formula  symmetry  case  method  remark  result  measured
tetragonal Zn3BeS4  P-4m2, no. 115  -  PET-OMAD-S (machine-learned potential)  -  min. optical phonon freq. at Γ (imag. as negative) 80.16 cm-1  -
TiMoNi2Al4  Pmm2  -  PET-OMat-S (machine-learned potential)  -  GH 44.91 GPa; Young's modulus (Voigt–Reuss–Hill average) 121.9 GPa; Hill-averaged Poisson ratio 0.357; longitudinal wave velocity of the polycrystalline aggregate 6.091 km s⁻¹; transverse wave speed cT in a polycrystalline solid 2.872 km s⁻¹; Debye temperature from elastic wave velocities 398.6 K  -
hexagonal RhY3Mg3Si2  P-62m, no. 189  -  PET-OMat-S (machine-learned potential)  -  formation energy from the elements -0.64 eV atom⁻¹  -
monoclinic MnNiSm2O6  P2_1/c, no. 14  -  r2SCAN+U  4f levels left out  formation energy relative to the convex hull 0.0 meV/atom; mass per unit volume 7.55 g/cm³; net magnetic moment excluding 4f moments 5 μB per formula unit  -
tetragonal CuMnAs(100)/orthorhombic AgCu2PS4(010)  -  -  r2SCAN+rVV10  this method failed a lab check: work of separation  work of separation W_sep 1.27 J m⁻²  -
orthorhombic CuSeO4  C222_1, no. 20  -  DFT-r2SCAN  -  Cu atomic magnetic moment μ(Cu) 0.70 μB  CuSeO4 (Pnma): ordered moment = 0.9 μB (for Cu, give or take 0.1, at 7.2 K, by neutron diffraction, on a powder)
Au7Sn3  C2/m  -  DFT-r2SCAN  -  Fermi-level density of states g(EF) in the presence of SOC 0.37 per eV per atom  -
tetragonal Fe2RaSe4  I4/m, no. 87  at 600 K  r2SCAN+rVV10  -  median group velocity of heat-carrying phonons along the direction of lowest thermal conductivity 1.5 km s⁻¹; κ-weighted median phonon lifetime for transport along the least conductive direction 4.7 ps  -
Nb0.5Mn0.5B2  P6/mmm  random alloy  DFT-r2SCAN  -  mean absolute spin magnetic moment within Mn atomic spheres 3.28 μB  -
cubic Mn5CoS8  F-43m, no. 216  -  DFT-r2SCAN  -  mean atomic volume 18.0 Å³/atom  -
tetragonal AlAg2BS4  I-4, no. 82  -  DFT-r2SCAN  signs depend on the cell's orientation  NLO coefficient d14 6.96 pm/V; NLO coefficient d31 -2.51 pm/V  -
tetragonal Zn3Sr4Sb8  I-42m, no. 121  -  r2SCAN+rVV10  -  imaginary part of the dielectric constant due to interband transitions at 0.5 eV 24; imaginary part of the dielectric constant due to interband transitions at 0.75 eV 12; imaginary part of the dielectric constant due to interband transitions at 1 eV 13; imaginary part of the dielectric constant due to interband transitions at 1.25 eV 6.5; imaginary part of the dielectric constant due to interband transitions at 1.5 eV 4.2; imaginary part of the dielectric constant due to interband transitions at 2 eV 2.4  -
BiCuMnGeO6  Pnma  -  r2SCAN+U  -  calculated Eg^dir 1.62 eV  -
cubic Cd3HgTe4  P-43m, no. 215  Hg antisite on the Cd site (Hg_{Cd}), in the growth that favours it most  r2SCAN+rVV10 with HSE06 band edges  -  charge-state +2 formation energy (EF at the VB maximum) 0.76 eV; charge-state 0 formation energy (EF at the VB maximum) 0.00 eV  -
Ti2BiAs  R-3m  on the lattice of Zr2BiAs  DFT-r2SCAN  -  stiffness matrix element C13 23.55 GPa; stiffness matrix element C33 89.10 GPa; stiffness matrix element C44 29.21 GPa; Hill-averaged Poisson ratio 0.259; longitudinal wave velocity of the polycrystalline aggregate 3.528 km s⁻¹; transverse wave speed cT in a polycrystalline solid 2.011 km s⁻¹  -
orthorhombic Cr13W3  Amm2, no. 38  -  DFT-HSE06  -  calculated band gap 0.00 eV  -
monoclinic Rh3RbS5  C2/m, no. 12  -  DFT-r2SCAN  -  electric field gradient Vzz at Rb -5.27 ×10²¹ V/m²; asymmetry parameter η of the Rb EFG tensor 0.66; absolute value of the nuclear quadrupole coupling constant of rubidium 17.0 MHz; highest pure quadrupole resonance frequency of rubidium 9.11 MHz  -
Sc3RuZn8  R3m  -  DFT-r2SCAN  -  reflectivity at 450 nm 49 %; reflectivity at 550 nm 52 %; reflectivity at 633 nm 55 %; reflectivity at 650 nm 54 %  -
cubic Bi12GeO20  I23, no. 197  neutral Ge vacancy (V_{Ge}), Ge-rich  DFT-r2SCAN  -  ΔEf without atomic relaxation 11.74 eV; total moment difference (final − initial) 2 μB  -
tetragonal GaCu3Te4  I-42m, no. 121  (102) facet  r2SCAN+rVV10  -  surface energy 0.57 J m⁻²  -
tetragonal Pt7YP2  I4/mmm, no. 139  -  DFT-r2SCAN  -  imaginary part of the dielectric constant due to interband transitions at 0.5 eV 31; imaginary part of the dielectric constant due to interband transitions at 0.75 eV 20; imaginary part of the dielectric constant due to interband transitions at 1 eV 25; imaginary part of the dielectric constant due to interband transitions at 1.25 eV 25; imaginary part of the dielectric constant due to interband transitions at 1.5 eV 27; imaginary part of the dielectric constant due to interband transitions at 2 eV 24  -
trigonal GeIBr  P3m1, no. 156  -  HSE06+D3  -  formation energy from the elements -0.43 eV atom⁻¹  -
BaB2Se4  Cccm  K on Ba's site, in the growth that favours it most  r2SCAN+rVV10 with HSE06 band edges  further charges may be stable  charge-state 0 formation energy (EF at the VB maximum) 0.93 eV; charge-state -1 formation energy (EF at the VB maximum) 1.20 eV  -
orthorhombic ZnIr2Sc2  Immm, no. 71  -  DFT-r2SCAN  -  B0 150 GPa  -